DFT (r2SCAN) predicts that tetragonal HfGeSe in P4/nmm, #129 (wavelength: 633, thickness: 10) has a least plasma energy over polarisations of 1.10 eV, a reflectance at 633 nm of 39 %, a plasmonic quality −ε1/ε2 at 633 nm of 0.00, a lightness L* of 70, a redness a* of -2 and a yellowness b* of -2.
DFT (r2SCAN) predicts that triclinic Al3BO6 in P-1, #2 has a density of 3.80 g/cm³, an energy above competing phases of 138 meV/atom and a cohesive energy of 6.41 eV/atom.
DFT-PBE predicts that rhombohedral Co17Ac2 in R-3m, #166 has a volume of 14 Å³ per atom.
DFT (r2SCAN) predicts that Ba2TiO4 in I4/mmm has an electron effective mass of 0.73 electron masses.
VASP (PBEsol) predicts that 4H-SiC, doped with 10^16.1 cm⁻³ Zn, grown at 1600 °C with anion share 1 has an acceptor level of 0.367 eV and a supersaturation of 0.360 eV.
r2SCAN+rVV10 predicts that monoclinic Re2MnO8 in C2/m, #12 has a density of 5.82 g/cm³, an energy above competing phases of 14 meV/atom and a cohesive energy of 5.68 eV/atom. When Re2MnO8 (phase not stated) is measured, the density is 5.12 g/cm³.
DFT (r2SCAN) predicts that hexagonal Tl2Au3Na2 in P6/mmm, #191 has a magnetic moment of 0.0 μB per atom.
DFT (LDA) predicts that Ti2CS MAX phase (at 5 gigapascals) has a volume of 12 Å³ per atom. In experiments on Ti2CS (P63/mmc) at ambient pressure, the volume is 12.49 Å³/atom (diffraction).
DD-r2SCANH with spin-orbit coupling predicts that orthorhombic In2AsSeBr in Pmn21, #31 has a theoretical band gap of 1.9 eV.
MACE-MPA-0 (machine-learned potential) gives HfNbC2 in R-3m (on the lattice of HfZrC2) a lowest optical phonon at the zone centre (negative if imaginary) of 82.56 cm⁻¹.
a learned potential, quasi-harmonic to first order, on a structure that the potential relaxed and DFT didn't gives monoclinic TaSmO4 in P2/c, #13 a mean linear thermal expansion at 300 K by a learned potential of 7.0 10⁻⁶/K, a mean linear thermal expansion from 300 to 1000 K by a learned potential of 8.1 10⁻⁶/K, a mean Grüneisen parameter at 300 K by a learned potential of 1.28 and a thermal pressure coefficient at 300 K by a learned potential of 3.18 MPa/K.
DFT-PBE gives BaAlGeH in P3m1 (-0.8% uniaxial strain along [0001]) a volume of 22 Å³ per atom. Experiment gives unstrained BaAlGeH (P3m1) a volume of 21.32 Å³/atom (300 K, diffraction).
DFT (r2SCAN) predicts that trigonal Zr2CB in P-3m1, #164 has a lowest optical phonon at the zone centre (negative if imaginary) of 209.1 cm⁻¹.
r2SCAN+rVV10 gives Ta2TcSe6 in Cm a volume of 21 Å³ per atom.
DFT-PBEsol gives tetragonal Ti2WZrSi4 in I-4m2, #119 (remark: without LO-TO splitting) a highest zone-center phonon of 444 cm⁻¹.
DFT (r2SCAN) predicts that matlockite-type BaClF in P4/nmm has an electronic permittivity by r2SCAN of 2.83.